GW (G0W0@PBEsol) predicts that Al3P2As (P3m1) has a theoretical E_gap of 1.97 eV.
DFT (PBE) predicts that the lanthanum platinum antimonide LaPtSb (P63mc) has a volume per atom of 27.9 Å³/atom.
PBEsol+D3(BJ) gives chalcopyrite GaCuTe2 a theoretical direct gap Eg,dir of 0.473 eV. In experiments on it, the band gap is 1.23 eV (chalcopyrite).
r2SCAN meta-GGA gives Sc3Ru2Ag3Zn4 intermetallic (P4/mmm) a formation energy from the elements of -0.32 eV atom⁻¹.
PET-OMAD-S (machine-learned potential) predicts that the scandium copper sulfide ScCuS2 (P3m1) has a Voigt–Reuss–Hill shear modulus of 39.99 GPa, a Young's modulus (Voigt–Reuss–Hill average) of 104.8 GPa, a c11 of 155.8 GPa, a c12 of 60.37 GPa, a c13 of 60.10 GPa and a c33 of 155.1 GPa.
r2SCAN linear response gives Li2CrF4 (C2/m) (transition: Néel) a Weiss temperature from linear-response exchange parameters of -558 K, an energy width of the spin-wave dispersion from a linear-response (LR) calculation of 122 meV and a magnon velocity from linear response of 56.2 km/s.
DFT-LDA gives GaBP2 (P-4m2) a Voigt–Reuss–Hill shear modulus of 83.62 GPa, a Young's modulus (Voigt–Reuss–Hill average) of 204.9 GPa, a c11 of 241.3 GPa, a c12 of 39.86 GPa, a c13 of 79.95 GPa and a c33 of 240.0 GPa.
r2SCAN+U gives the barium iron oxide BaFe4O7 (P312) a mass per unit volume of 4.91 g/cm³.
r2SCAN meta-GGA predicts that CdNaSbS4 (I-4) has a mass per unit volume of 3.42 g/cm³, an E_compound − E_competing phases of 86 meV per atom and a cohesive energy Ec of 2.96 eV atom⁻¹.
r2SCAN meta-GGA predicts that NaPF6 (R-3) has a volume per atom of 12.6 Å³/atom. When NaPF6 (Fm-3m) is measured, the volume is 13.79 Å³/atom (diffraction).
DFT (PBEsol) predicts that Al5P2As3 (R3m) has a bulk elastic modulus of 78 GPa.
r2SCAN meta-GGA gives BPO4 (P2/c) a mass per unit volume of 3.01 g/cm³, an E_compound − E_competing phases of 28 meV per atom and a cohesive energy Ec of 5.91 eV atom⁻¹. When BPO4 (I-4) is measured, the density is 2.81 g/cm³.
DFT-LDA gives GaAl2As2Sb (I-4m2) a directional harmonic mean hole mass ⟨1/mh*⟩⁻¹ of 0.161 m0, a Voigt–Reuss–Hill shear modulus of 37.28 GPa, a Young's modulus (Voigt–Reuss–Hill average) of 94.59 GPa, a c11 of 125.4 GPa and a c12 of 27.81 GPa.
revPBE gives nickeline (NiAs) (-2% isotropic strain within the (0001) plane) a volume per atom of 14.8 Å³/atom. When unstrained NiAs (P63/mmc) is measured, the volume is 14.07 Å³/atom (diffraction).
r2SCAN+rVV10 gives PbLu4C2Sb (Pmma) a volume per atom of 20.3 Å³/atom.
r2SCAN+U predicts that the lithium chromium oxide Li2CrO3 (Cmc21) has a maximum on-site magnetic moment of 1.53 μ_B, a Js of 0.37 T and a FM stabilisation energy against the most favourable competing order of 1 meV per magnetic atom.
r2SCAN meta-GGA gives the thorium niobium oxide Th2NbO5 (I4/m) a mass per unit volume of 9.13 g/cm³, an E_compound − E_competing phases of 145 meV per atom and a cohesive energy Ec of 7.62 eV atom⁻¹.
r2SCAN meta-GGA gives YPt2In intermetallic (P63/mmc) a volume per atom of 20.2 Å³/atom.
DFT (PBE) gives Tl2TeI6 (P21/c) a mass per unit volume of 5.39 g/cm³, an E_compound − E_competing phases of -18 meV per atom and a cohesive energy Ec of 1.98 eV atom⁻¹.
DFT (PBE) gives LuPtAs (P63/mmc) a mass per unit volume of 12.53 g/cm³, an E_compound − E_competing phases of 33 meV per atom, a cohesive energy Ec of 5.34 eV atom⁻¹ and a total DOS at the Fermi energy of 0.22 per eV per atom.
DFT (PBEsol) gives ThTe (Pm-3m) an intrinsic resistivity at 300 K of 6.7 μΩ-cm.
WC predicts that CaMg2Sb2 (P-3m1) has a directional harmonic mean hole mass ⟨1/mh*⟩⁻¹ of 0.206 m0.
PBE+D3(BJ) gives LiF (Fm-3m) a theoretical E_gap of 9.06 eV. Measurements on it find a band gap of 13.6 eV (direct, at zone centre).
revTPSS predicts that MoWO4 (P-6m2) has an average electron effective mass of 0.63 m0.
r2SCAN meta-GGA predicts that LiCaCd intermetallic (Imma) has a formation energy from the elements of -0.25 eV atom⁻¹.
r2SCAN meta-GGA gives the thorium ruthenium telluride ThRuTe (F-43m) an ε(0) of 39.8.
HSE06 with spin-orbit coupling gives alpha-NbBiO4 a theoretical E_gap of 4.09 eV. Experimentally, NbBiO4 (Pnna) has a band gap of 3.08 eV (powder, diffuse reflectance).
r2SCAN+rVV10 predicts that Rb4AsTe4 (P3) has a volume per atom of 41.2 Å³/atom.
HSE06 hybrid DFT predicts that the thallium rhenium oxide TlReO4 (Pnma) has a theoretical smallest valence-to-conduction band separation at the same k-point of 4.59 eV.
r2SCAN+rVV10 predicts that the lanthanum thorium carbide La4Th2C3 (P-3m1) has a volume per atom of 26.2 Å³/atom.
phonons alone in PBEsol, at 300 K predicts that Zr2Nb5Zn intermetallic (P4/mmm) has an electron mean free path λ (300 K) of 2.4 nm.
r2SCAN meta-GGA predicts that Ba2TiPoO6 (Fm-3m) has a mass per unit volume of 7.05 g/cm³ and a cohesive energy Ec of 5.46 eV atom⁻¹.